Calculated properties

ScInN₂ (space group R-3m, rhombohedral) | PET-OMat-S (machine-learned potential) | bulk modulus B 176 GPa
Cs₂SnH₂Cl₄ (space group C2/m, monoclinic), element: Sn | r2SCAN | range of ¹¹⁹Sn Mössbauer isomer shifts across sites 0.00 mm/s | ¹¹⁹Sn quadrupole splitting 4.40 mm/s
CeCoGe (space group P4/nmm, tetragonal) | r2SCAN | average volume per atom 19.6 Å^3/atom [expt.: volume = 19.90 Å³/atom (diffraction)]
rock salt PbTe | LDA | bulk modulus B 49 GPa [expt.: bulk modulus = 40.85 GPa (rock salt, single crystal, from stiffness constants)]
KAg3S2 (space group P-3m1) | r2SCAN | mass density 4.31 g/cc | energy relative to the most stable decomposition products 32 meV/atom | cohesive energy per atom 3.04 eV/atom
NaHoTi2O6 (space group Pmc21) | r2SCAN (remark: 4f levels left out) | theoretical VBM–CBM gap 3.35 eV
NaInSi2As4 (space group I-4) | r2SCAN+rVV10 | net spin moment 0.00 μ_B/atom
YRu2P2 (space group I4/mmm) | PET-OMAD-S (machine-learned potential) | average volume per atom 15.2 Å^3/atom
cubic perovskite CsMgF₃ | r2SCAN+rVV10 | net spin moment 0.00 μ_B/atom
B2 RbCl | PBEsol (remark: without LO-TO splitting) | highest Γ-point phonon frequency 102 1/cm [expt.: RbCl (Fm-3m): highest zone-centre phonon = 118 cm⁻¹ (film, far-infrared transmission)]
Na₂AuIn (space group F-43m, cubic) | r2SCAN | ratio of the second-largest to the largest principal plasma energy 1
TiS (space group P-6m2, hexagonal) | PET-OMAD-S (machine-learned potential) | elastic stiffness c44 142.6 GPa | VRH Poisson's ratio 0.193 | polycrystalline longitudinal sound velocity 7.889 km s⁻¹ | polycrystalline shear wave velocity 4.864 km s⁻¹ | Debye temperature ΘD from the average sound velocity 658.2 K
CeSc₃Al₄ (space group R-3m, rhombohedral) | r2SCAN | bulk modulus B 73 GPa
EuB₆ (space group Pm-3m, cubic) | r2SCAN | formation energy -0.55 eV/atom
fluorite-type SrCl₂ (space group Fm-3m, cubic), under 3 GPa pressure | PBEsol | average volume per atom 25.8 Å^3/atom [expt.: SrCl2 (Fm-3m) at ambient pressure: volume = 28.23 Å³/atom (diffraction)]
layered LiCrO₂ | r2SCAN+rVV10 | formation energy -2.47 eV/atom